DFT results

Formula; Symmetry; System; measured; Theory; Remark; Result
tetragonal intermetallic MnCuZn6; #123; (001)-plane biaxial strain: +3%, cell clamped out of plane; -; r2SCAN meta-GGA; -; net magnetization 0.5 μB per atom
monoclinic C8H12Cu2O8P2; #14; -; -; r²SCAN+rVV10; -; net magnetization 0.0 μB per atom
Sr3CaBi2O9; P-1; -; -; HSE06 hybrid DFT; -; "theoretical minimum direct band gap 2.34 eV; theoretical fundamental gap including spin–orbit effects 2.30 eV; theoretical Eg^dir (with SOC) 2.38 eV"
CaNb2O(P4O13)(P2O7); C2/m; (110) surface, ending in 2 O (out of 3 O) over O (out of 3 O) and 2 P, from the bulk band edges; -; r2SCAN meta-GGA; -; E_vac − E_VBM 9.8 eV
orthorhombic scandium aluminum boride (ScAlB3); #63; -; -; r2SCAN meta-GGA; -; "electric field gradient Vzz at Sc -1.29 ×10²¹ V/m²; ηQ(Sc) 0.23; unsigned quadrupole coupling constant (QCC) of Sc 6.84 MHz; Sc NQR frequency ν_NQR (highest line) 1.46 MHz; electric field gradient Vzz at Al -3.18 ×10²¹ V/m²; ηQ(Al) 0.12"
tetragonal hafnium zirconium germanide (Hf2ZrGe2); #127; (110) face; -; r2SCAN meta-GGA; -; work function 4.3 eV
trigonal cesium potassium osmium oxide (Cs3KOs2O8); #164; -; -; r2SCAN meta-GGA; -; me* 5.90 mₑ
monoclinic Cu2ZnSiTeS3; #8; -; -; r²SCAN+rVV10; -; "max. AOFM for longitudinal acoustic waves 5.27 10⁻¹⁵ s³/kg; largest Brillouin scattering figure of merit n⁷p²/ρv 407.4 10⁻⁹ m² s/kg; pressure coefficient of the mean refractive index 1.13 10⁻³ per GPa; stress-optical constant C_max 33.7 per TPa"
cubic RuSi(100)/trigonal La2O3(0001) heterostructure; -; -; -; r²SCAN+rVV10 with HSE06 band edges; -; "valence-band edge of RuSi above that of La2O3 2.78 eV; conduction-band edge of RuSi above that of La2O3 -1.79 eV"
orthorhombic intermetallic Co3Zn5; #65; -; -; r2SCAN meta-GGA; -; "Drude plasma energy ħΩ_p 6.19 eV; root-mean-square Fermi velocity 8.11 ×10⁵ m/s; ρ·λ 12.3 ×10⁻¹⁶ Ω m²; lowest Drude plasma frequency 6.01 eV; ωp,max 6.36 eV; ρλ along the most favorable axis 11.9 ×10⁻¹⁶ Ω m²"
hexagonal intermetallic YbHgSn; #186; CB electrons; -; r²SCAN + spin-orbit coupling; The undoped crystal's own electrons and holes change the coefficient by 10 μV/K or more up to 10²¹ per cm³ at 300 K, up to 10²¹ at 600 K and up to 10²¹ at 900 K, and the second set's often at heavier doping and lower temperature too. Those values hang on the overlap, and on giving electrons and holes the same relaxation time. r2SCAN can close a real gap; "peak thermoelectric power factor per relaxation time at 300 K 21 ×10¹⁰ W/(m K² s); peak thermoelectric power factor per relaxation time at 600 K 56 ×10¹⁰ W/(m K² s); peak thermoelectric power factor per relaxation time at 900 K 88 ×10¹⁰ W/(m K² s)"
orthorhombic intermetallic V6ZnAl; #38; -; -; r2SCAN meta-GGA; -; "unsigned quadrupole coupling constant (QCC) of Al 1.20 MHz; Al NQR frequency ν_NQR (highest line) 0.358 MHz"
orthorhombic intermetallic Mg2NiIn3; #63; -; -; r2SCAN meta-GGA; -; ρ 5.82 g/cc
tetragonal strontium nickel silicide (SrNiSi); #129; -; -; DFT (PBEsol); -; "density of states N(E) averaged over approximately EF ± 0.2 eV 0.603 states/eV per atom; arithmetic mean of the Voigt and Reuss shear moduli 22.20 GPa; Young's modulus (Voigt–Reuss–Hill average) 53.37 GPa; C11 101.4 GPa; C12 1.87 GPa; C13 19.45 GPa"
Mg2CdTe3; Cc; at 300 K; -; r²SCAN+rVV10; -; "third- to second-order force ratio F3/F2 in percent at classical thermal displacements 23; four-phonon scattering as a percentage of all scattering of heat-carrying phonons 18"
tetragonal intermetallic Zr8Cu3Ag; #123; -; -; r2SCAN meta-GGA; -; "electric field gradient Vzz at Ag -4.45 ×10²¹ V/m²; ηQ(Ag) 0.00"
monoclinic intermetallic CaIrZn; #12; -; -; r2SCAN meta-GGA; -; "reflectance at 450 nm 51 %; reflectance at 550 nm 52 %; reflectance at 633 nm 50 %; reflectance at 650 nm 50 %"
alpha-GaGeTe; -; -; -; r2SCAN meta-GGA; -; "ε_inf 9.89; frequency of the softest optical mode at the Brillouin-zone center 40 cm⁻¹; wavenumber of the highest vibrational mode at the Brillouin zone center with TO–LO splitting 294 cm⁻¹; cross-plane static permittivity εs 7.56"
orthorhombic scandium indium aluminum nitride (Sc5In2AlN8); #21; neutral Al-on-In antisite, periodic cell with 48 atoms; -; r2SCAN meta-GGA; -; "average displacement of first-nearest-neighbor atoms away from the defect site -0.128 Å; maximum change in position of a host atom 0.153 Å"
monoclinic CsHSO4; -; -; -; HSE06 hybrid DFT; -; "ε_inf 2.23; index of refraction (n) 1.49; double refraction 0.040; normal-incidence reflectivity from ε∞ 0.039; high-frequency polarizability α∞ 8.00 Å³ per formula unit"
rhombohedral intermetallic YFe3; #166; -; -; MS2; -; volume 15 Å^3/atom
zincite (ZnO); -; complex of substitutional Al on the Zn site and substitutional N on the O site; -; PBE0; -; ε(+/0) − Ev 0.98 eV
VRh; Cmcm; -; -; TM; -; formation energy per atom -0.4 eV atom⁻¹
cubic lithium thallium aluminum chloride (LiTl2AlCl6); #225; -; -; HSE06+BSE; -; "binding energy of the lowest Q = 0 exciton 0.510 eV; refractive index at λ = 589 nm from the Bethe–Salpeter equation 2.133"
amorphous Al89Nb11 oxide; -; -; -; r²SCAN with HSE06's shift; a learned potential made the glass; "theoretical Tauc band gap 4.462 eV; RI at 633 nm 1.773"
K3Sb(NO3)3F3; Cmc21; -; -; r2SCAN meta-GGA; -; "average net Bader charge per K atom 0.91 e; average net Bader charge per Sb atom 2.17 e; average net Bader charge per N atom 0.89 e; average net Bader charge per O atom -0.59 e; average net Bader charge per F atom -0.76 e"
orthorhombic SrHfO3; #62; geometry: r2SCAN; SrHfO3 (Pnma): band gap = 6.1 eV (film, spectroscopic ellipsometry); mBJ; -; theoretical band-gap energy 6.0 eV
Pd6ZnAs; P4/mmm; -; -; r2SCAN meta-GGA; metallic, and in good metals electrons carry most of the heat; "bulk modulus divided by modulus of rigidity 4.20; longitudinal sound velocity vL 4.54 km s⁻¹; shear-wave speed cs 1.93 km s⁻¹; average acoustic velocity 2.18 km s⁻¹; characteristic Debye temperature Θ 265 K; theoretical minimum κL 0.78 W/mK"
orthorhombic titanium ruthenium phosphide (TiRu3P2); #26; -; -; DFT (PBEsol); -; lowest q = 0 optical phonon frequency ν_opt (minus sign if imaginary) 97.08 cm⁻¹
Sr3Mn2O7; I4/mmm; -; -; r²SCAN+U; -; "energy above the convex hull 13 meV/atom; ρ 5.56 g/cc"
rhombohedral LaCuPI; #166; -; -; r²SCAN+rVV10; -; "energy above the convex hull 33 meV/atom; cohesive energy (E_coh) 4.56 eV atom⁻¹; ρ 5.68 g/cc; heat of formation with spin-orbit effects included -1.212 eV atom⁻¹"
Ag2CO3; P21/m; -; -; HSE06 + spin-orbit coupling; -; relaxation-time-normalized electrical conductivity of the undoped crystal at 900 K 8.4e-05 ×10¹⁸ per Ω m s